Simulation summary

formula  space group  experiment  functional  remark  formation energy from the elements [eV/atom]
cubic Ni2VSi  Fm-3m  -  DFT-r2SCAN  -  -0.38
orthorhombic NbO2Cl (niobium dioxychloride)  Pnma  -  r2SCAN+D4  -  -2.52
Rb4F2BrCl  P4/m  -  DFT-PBE  -  -2.19
2H-LiNbS2  P63/mmc  -  DFT-r2SCAN  -  -1.50
hexagonal hafnium diboride  -  formation enthalpy = -329 kJ/mol (298 K)  MACE-MPA-0 (machine-learned potential)  -  -1.03
MgF  P4/nmm  -  DFT-r2SCAN  -  -2.62
Cs2HfI6  P-3m1  -  DFT-r2SCAN  -  -1.44
tetragonal Sc2O2ICl  P4mm  -  r2SCAN+D4  -  -3.01
triclinic Na5Ir2HF12  P1  -  DFT-r2SCAN  -  -2.30
orthorhombic PaZr  Pnma  -  DFT-r2SCAN  -  0.10
AgPd3  Pm-3m  -  PET-OMAD-S (machine-learned potential)  -  0.00
IrB  P63/mmc  -  DFT-r2SCAN  -  -0.22
orthorhombic NbNS  Pmmn  -  r2SCAN+rVV10  -  -1.05
KCrBr3  Cc  -  r2SCAN+rVV10  -  -1.38
cubic AgBiS2 (silver bismuth sulphide)  Fd-3m  AgBiS2 (phase not stated): formation enthalpy = -118.6 kJ/mol, or -0.3073 eV/atom (298 K, EMF)  DFT-PBEsol  -  -0.26
BiGaO3  P4mm  -  DFT-r2SCAN  -  -1.66
Bi2Po3  P-3m1  -  r2SCAN+D4  -  -0.15
monoclinic TlWO2F3  P21  -  DFT-r2SCAN  -  -2.47
triclinic NiV3S6  P-1  -  DFT-r2SCAN  -  -1.01
orthorhombic Mo(PO4)N  Cmc21  -  DFT-r2SCAN  -  -1.83
monoclinic Hf5TiMo2N4  C2  -  rSCAN  doubtful: it includes the strain energy of another functional's geometry  -1.16
CdBr2  P63mc  CdBr2 (R-3m): formation enthalpy = -314.4 kJ/mol (293 K)  r2SCAN+rVV10  -  -1.05
monoclinic C2H6SBr2  P21/m  -  r2SCAN+D4  -  -0.20
hexagonal VTaC2  P-6m2  -  AM05  -  -0.34
tetragonal Mg4HgIn  P4/mmm  -  DFT-r2SCAN  -  -0.11
CaSc2HfO6  R3  -  DFT-r2SCAN  -  -3.71
cubic NbNiAl  F-43m  -  DFT-r2SCAN  -  -0.40
Y2Sc2AlN5  C2/m  -  DFT-PBE  -  -1.79
cubic Li2AlSi  F-43m  -  DFT-r2SCAN  -  -0.05
triclinic TiGe2TeF6  P1  -  r2SCAN+D4  -  -2.41
2H-TaS2  P63/mmc  formation enthalpy = -354 kJ/mol, or -1.223 eV/atom (powder, Kubaschewski's thermochemical tables)  rev-vdW-DF2  -  -1.13
monoclinic SbAsF6  Pm  -  DFT-r2SCAN  -  -2.37